crystal, symmetry, case, theory, result, expt.
hexagonal perovskite RbNiCl3, -, "neutral Cl vacancy (VCl), periodic cell with 30 atoms", PBEsol, calculated largest gap near EF 0.364 eV; calculated ε(lowest unoccupied) − ε(highest occupied) 0.138 eV, -
4H-Ag, P6_3/mmc, (0001) plane strained biaxially by -3%, PBEsol, basal-plane ρλ 7.941 10⁻¹⁶ Ω m²; product of resistivity and electron mean free path along the c direction 8.805 10⁻¹⁶ Ω m²; mean in-plane stress σ∥ (positive = tensile) -8.824 GPa, -
V2O3, C2/c, -, r2SCAN+U+rVV10, mean atomic volume 10.1 Å³ per atom, volume = 10.01 Å³/atom (diffraction)
ScNi4Au, F-43m, -, "r2SCAN, for the best-conducting or the mean polarisation", lowest plasmon energy ħω_p (highest-conductivity or averaged polarization) 10.78 eV, -
K2NaScBr6, Fm-3m, -, r2SCAN+rVV10, mass density 3.27 g/cm^3; E_hull (compound itself excluded from the hull) 45 meV/atom; crystal binding energy relative to isolated atoms 3.52 eV atom⁻¹, -
BaMgGeH, P4/nmm, -, r2SCAN+rVV10, net magnetic moment μ 0.00 μ_B/atom, -
Ba2N, R-3m, at 0.5 GPa, r2SCAN, "DOS near EF (about ±0.2 eV) 0.530 states/eV per atom; ⟨vF⟩ 3.088 10⁵ m/s; Drude plasma energy ħω_p averaged over directions 2.140 eV; bare in-plane plasma frequency ωp,ab 2.578 eV; Drude plasma frequency for light polarized along c 0.666 eV; bulk resistivity × MFP, directional mean 36.41 10⁻¹⁶ Ω m²", -
Gd3Ni3Ir10B2, P3m1, -, "a learned potential, which relaxed it where DFT didn't", MLIP-relaxed volume 15.21 Å³ per atom; formation energy E_f from a purely MLIP-based relaxation -0.462 eV atom⁻¹; MLIP E_hull (MLIP-relaxed structure) 54 meV/atom, -
TiIr3O8, C2/m, -, PBEsol, shortest Ir–neighbor distance in the first coordination shell 1.951 Å; distance from Ir to its farthest first-shell neighbor 2.011 Å, -
antiperovskite Cr3GaN, Pm-3m, no spin, r2SCAN, E_f -0.11 eV atom⁻¹, -
CaCu2Ga2, I4/mmm, "wavelength: 633, thickness: 10", PBEsol, "smallest eigenvalue of the plasma frequency tensor 5.67 eV; ωp,mid/ωp,max (principal values) 1; R(633 nm) 81 %; LSPR quality factor −ε′/ε″ (λ = 633 nm) 1.72; color coordinate L* 91; CIELAB red–green component -4", -
B2NAs, P-4m2, -, LDA, mean atomic volume 9.3 Å³ per atom, -